Within HSE06+BSE, C4H6 in C2/m, monoclinic (-2.25% biaxial strain in the (001) plane) is found to have an Eb^exc of the direct-exciton ground state of 2.090 eV, a lowest optically allowed excitonic transition energy of 4.332 eV and a refractive index n at 589 nm with electron-hole interaction of 1.756.
Holes in CaSn(BO3)2 in R-3 was studied in r2SCAN + spin-orbit coupling, where its max. power factor/τ (T = 300 K) equals 25 ×10¹⁰ W/(m K² s), its max. power factor/τ (T = 600 K) equals 38 ×10¹⁰ W/(m K² s) and its max. power factor/τ (T = 900 K) equals 42 ×10¹⁰ W/(m K² s).
Cd3BeTe4 in I-42m (at 300 K) was studied in r2SCAN+rVV10, where its κph ∥ a equals 4.4 W/mK, its b-axis lattice thermal conductivity equals 4.4 W/mK and its lattice thermal conductivity along the c axis equals 3.5 W/mK.
Experimentally, ThRh3 (Pm-3m) has a formation enthalpy of -241 kJ/mol (high-temperature direct synthesis calorimetry). ThRh3 in Pm-3m was studied in r2SCAN+rVV10, where its E_f equals -0.73 eV atom⁻¹.